First-principles data

Ir3AsS4 (Cc) by r2SCAN => B0 178 GPa
SrLuNi₈B₂ (P6/mmm, No. 191) by r2SCAN => B0 155 GPa
Ni3Zn2Si (P-3m1) by r2SCAN => B0 187 GPa
ordered InSb₀.₇₅As₀.₂₅ (P4̄3m, No. 215) by PBEsol => B0 45 GPa
ordered Mg₀.₅Zn₀.₅O (P6̄m2, No. 187), -1% [11̄00] uniaxial strain by PBEsol => B0 145 GPa
Cs₂CaTa₂O₇ (Imm2, No. 44) by r2SCAN => B0 59 GPa
ZrPtGe (F4̄3m, No. 216), -2% [110] uniaxial strain by PBEsol => B0 164 GPa
cubic GaSb by r2SCAN => B0 53 GPa; vs experimental value: bulk modulus 56 GPa (zincblende)
In₂BPSb₂ (I4̄m2, No. 119) by PBEsol => B0 64 GPa
GaAlO₃ (R3m, No. 160), biaxially strained by -1% in the (0001) plane by PBE+D3(BJ) => B0 107 GPa
B2 RuAl (Pm3̄m, No. 221) by PBEsol => B0 221 GPa; vs experimental value: bulk modulus 208 GPa
YTl (Pm3̄m, No. 221), same cell size and shape as MgTl by PBEsol => B0 96 GPa
TbHf₃Ni₄ (Pmm2, No. 25) by r2SCAN => B0 128 GPa
BiSbSeTe2 (R3m) by SevenNet-0+D3(BJ) (machine-learned potential) => B0 40 GPa
MgTa2O4 (Pnnm) by r2SCAN => B0 187 GPa
Y₃GaN₄ (P4̄m2, No. 115) by PBEsol => B0 124 GPa
Mg2MnPt3 (P4/mmm) by r2SCAN => B0 149 GPa
ordered Sc₀.₅Al₀.₅N (R3m, No. 160) by PBEsol => B0 166 GPa
MnBe₂P₂ (I4̄2d, No. 122) by r2SCAN+rVV10 => B0 83 GPa
MoSi₃N₄F₄ (P3̄, No. 147) by r2SCAN+rVV10 => B0 60 GPa
wurtzite CuI (P63mc) by r2SCAN => B0 43 GPa; vs experimental value: CuI (F-43m): bulk modulus 35.5 GPa
ordered Hg₀.₅Zn₀.₅Se₀.₅Te₀.₅ (R3m, No. 160) by LDA => B0 54 GPa
AgLa (Pm3̄m, No. 221) by MACE-MPA-0 (machine-learned potential) => B0 48 GPa; vs experimental value: bulk modulus 48.9 GPa (270 K, from measured elastic constants)
MoNiAs (P6̄2m, No. 189) by r2SCAN => B0 224 GPa
ordered Ba₀.₇₅Sr₀.₂₅B₂O₄ (P2/c, No. 13) by r2SCAN+rVV10 => B0 70 GPa
Ta2NbCN2 (Amm2) by PET-OMat-S (machine-learned potential) => B0 292 GPa
HfMoN₂ (P6̄m2, No. 187) by r2SCAN => B0 304 GPa
BeSiP₂ (I4̄2d, No. 122) by PBE => B0 94 GPa
Y3Cu5Be2Si5 (Imm2) by PBE => B0 113 GPa
ferroelectric LiTaO₃ (R3c, No. 161) by r2SCAN => B0 133 GPa; vs experimental value: bulk modulus 126.36 GPa (trigonal, 298 K, Hill average of measured adiabatic single-crystal elastic constants)
BaSc₂OF₆ (Pm, No. 6) by r2SCAN => B0 97 GPa
wurtzite BP by PET-OMAD-S (machine-learned potential) => B0 162 GPa; vs experimental value: BP (zinc blende, F-43m): bulk modulus 173 GPa (elastic measurements)